| formula | space group | system | measured | theory | result |
|---|---|---|---|---|---|
| Sc4CSe3 | Cmmm, No. 65 | substitutional Y impurity at the Sc site (12-fold site), 1 in every 16 substituted | - | GGA-PBEsol | average DOS within approximately ±0.4 eV of the Fermi level 0.353 states/eV per atom |
| GdMoN3 | C2/c, No. 15 | - | - | r²SCAN | E_above_hull 0.0 meV atom⁻¹; cohesive energy E_c 5.88 eV atom⁻¹; calculated density 6.53 g cm⁻³ |
| C11H16N2O6Zn | P1 | - | - | r2SCAN+rVV10 | mean Bader effective charge Q_B of N -1.24 e; mean Bader effective charge Q_B of H 0.23 e; mean Bader effective charge Q_B of Zn 1.36 e; mean Bader effective charge Q_B of C 0.46 e; mean Bader effective charge Q_B of O -1.28 e |
| CuInTe2 | I-42d, No. 122 | non-spin-polarized | CuInTe2 (I-42d): volume 29.33 Å³/atom (diffraction) | HSE06+D3 | volume per atom 29.0 A^3/atom |
| tetragonal Ni3P(110)/cubic TiN(100) interface | - | - | - | r2SCAN+rVV10 | work of separation 2.46 J/m²; shortest nearest-neighbor distance across the interface 1.96 Å; CPD 2.05 eV |
| Cs3Nb2AsSe11 | Cc, No. 9 | - | - | r2SCAN+rVV10 | n(Se 4p) per atom summed over filled states 4.4; centre of gravity of the occupied Se 4p states with respect to the top of the valence band -2.32 eV |
| Gd(SO4)(OH) | P2_1/c, No. 14 | 300 K | - | r²SCAN | frequency at 50% cumulative lattice thermal conductivity for 100 nm grains 60 1/cm; frequency at 90% cumulative lattice thermal conductivity for 100 nm grains 181 1/cm |
| GaPOSe3 | P1, No. 1 | - | - | GGA-PBEsol | Debye characteristic temperature from elastic data 222.1 K |
| CsHgAl2I8 | P-3, No. 147 | - | - | r2SCAN+rVV10 | E_above_hull 64 meV atom⁻¹; cohesive energy E_c 2.55 eV atom⁻¹; calculated density 4.62 g cm⁻³; E_form (SOC) -0.812 eV atom⁻¹ |
| Zn16IrP7N24 | Pm, No. 6 | - | - | r2SCANh | calculated electronic band gap E_g with SOC included 1.71 eV; calculated density 5.84 g cm⁻³; energy relative to competing phases 80 meV atom⁻¹ |
| Ti3CuAl2N | Fd-3m | - | - | r²SCAN | lightness in the CIE L*a*b* color space 77; CIELAB a* 2; CIELAB b* (+ yellow, − blue) 7; metric chroma C*_ab 7 |
| RbTlCuI3 | Cmcm | - | - | r2SCAN+rVV10 | mean Bader effective charge Q_B of Rb 0.82 e; mean Bader effective charge Q_B of Tl 0.59 e; mean Bader effective charge Q_B of Cu 0.36 e; mean Bader effective charge Q_B of I -0.59 e |